Formula; Symmetry; Case; Functional; Remark; Result; experiment
Au2SbSe; Cm; -; GGA-PBEsol; -; "unit-cell edge length a 6.810 Å; unit-cell parameter b 3.941 Å; c 6.752 Å; density ρ 11.58 g/cm^3; mean nearest-neighbor separation 2.682 Å; avg. distance from Se to its 3 NNs 2.650 Å"; -
FeB-type HfSi; Pnma; -; r2SCAN+D3; -; "unit-cell edge length a 6.834 Å; unit-cell parameter b 3.754 Å; c 5.205 Å"; a = 6.889, b = 3.772, c = 5.223 Å (diffraction, on the paper's own axes)
Ge1 Te2; P2₁/c, monoclinic; at 1.5 GPa; r2SCAN+D3(BJ); -; "unit-cell edge length a 6.979 Å; unit-cell parameter b 8.115 Å; c 6.878 Å; density ρ 5.916 g/cm^3; mean nearest-neighbor separation 2.598 Å; distance from germanium to the closest atom in its first coordination shell 2.595 Å"; -
I4 Te1; P1̄, triclinic; -; rVV10; -; "unit-cell edge length a 7.125 Å; unit-cell parameter b 7.257 Å; c 8.472 Å"; -
Ce6 S17 Si4; P1̄, triclinic; -; GGA-PBEsol; -; "unit-cell edge length a 8.812 Å; unit-cell parameter b 9.901 Å; c 14.152 Å; lattice angle α 81.99 °; angle between the a and c axes 86.83 °; angle between the a and b axes 89.57 °"; -
As2 Ga3 N1; P3m1, trigonal; at 1.5 GPa; GGA-PBEsol; -; "unit-cell edge length a 3.719 Å; c 9.214 Å; density ρ 5.613 g/cm^3; mean nearest-neighbor separation 2.191 Å; distance from arsenic to the closest atom in its first coordination shell 2.351 Å; maximum first-shell As–neighbour separation r_max 2.437 Å"; -
α-MnAs; P63/mmc; -; HSE; -; "unit-cell edge length a 3.807 Å; c 5.949 Å"; a = 3.74, c = 5.75 Å (hexagonal, X-ray diffraction)
Cr5 Ni1 Te8; P2/m, monoclinic; -; GGA-PBEsol; -; "unit-cell edge length a 6.744 Å; unit-cell parameter b 3.892 Å; c 11.74 Å; density ρ 7.218 g/cm^3; mean nearest-neighbor separation 2.663 Å; β angle of the conventional unit cell 91.27 °"; -
infinite-layer SrCuO₂; P4/mmm, tetragonal; Au_{Cu}, 1 in 8; r²SCAN; -; "unit-cell edge length a 3.949 Å; c 3.436 Å; average distance from the dopant site to its 4 nearest neighbors 2.048 Å; volume change per atom 1.809 %"; -
Mo2 V7; C2/m, monoclinic; +0.75% biaxial strain in the (100) plane; r²SCAN; -; "unit-cell edge length a 9.459 Å; unit-cell parameter b 3.051 Å; c 9.140 Å; density ρ 7.275 g/cm^3; mean nearest-neighbor separation 2.596 Å; distance from molybdenum to the closest atom in its first coordination shell 2.582 Å"; -
Ba2TaS2Se2; I4/mmm; -; r²SCAN; -; "unit-cell edge length a 4.818 Å; c 16.46 Å; density ρ 5.891 g/cm^3; mean nearest-neighbor separation 2.727 Å"; -
wittichenite (BiCu₃S₃); -; -; MS2; it relaxed far from the starting structure; "unit-cell edge length a 6.393 Å; unit-cell parameter b 7.493 Å; c 10.603 Å"; a = 6.706 Å (300 K, powder XRD, on the paper's own axes)
Zr4V3CrGe4; C2/m; at 10 GPa; r²SCAN; -; "unit-cell edge length a 5.171 Å; unit-cell parameter b 14.16 Å; c 5.171 Å; density ρ 7.548 g/cm^3; mean nearest-neighbor separation 2.593 Å; distance from germanium to the closest atom in its first coordination shell 2.548 Å"; -
TaW3Ag2; Cmmm; -; r²SCAN; -; "unit-cell edge length a 3.189 Å; unit-cell parameter b 4.430 Å; c 14.09 Å; density ρ 15.82 g/cm^3; mean nearest-neighbor separation 2.727 Å"; -
Ag5Cu4; I4/mmm; -; r²SCAN; -; "unit-cell edge length a 2.899 Å; c 31.59 Å; density ρ 9.927 g/cm^3; mean nearest-neighbor separation 2.658 Å"; -
Al2 La1 Pd1 Pt1; P4/nmm, tetragonal; -; GGA-PBEsol; -; "unit-cell edge length a 4.354 Å; c 10.10 Å; density ρ 8.576 g/cm^3; mean nearest-neighbor separation 2.661 Å"; -